Compound & Space group & Functional & Average atomic volume at room temperature [A^3/atom] & ρ(300 K) [g/cc] & Bulk modulus without zero-point or thermal effects [GPa] & 0 K bulk modulus [GPa] & 300 K bulk modulus [GPa] & Heat capacity at constant pressure (T = 300 K) [J/(mol K)] & measured \\
\hline
B6 Co21 V2 & Fm3̄m, cubic & r²SCAN & 9.72 & 8.28 & 239 & 232 & 228 & 635 & - \\
Ti₂GaC MAX phase & P6₃/mmc, hexagonal & r²SCAN & 13.74 & 5.36 & 150 & 147 & 145 & 81.2 & - \\
BaY₂O₄ (barium yttrium oxide) & Pnma, orthorhombic & r²SCAN & 15.76 & 5.71 & 124 & 121 & 119 & 150.5 & - \\
Ge2 In6 O9 Pt1 & Fm3̄m, cubic & r²SCAN & 14.48 & 7.48 & 140 & 136 & 133 & 373 & volume = 14.14 Å³/atom (293 K, diffraction) \\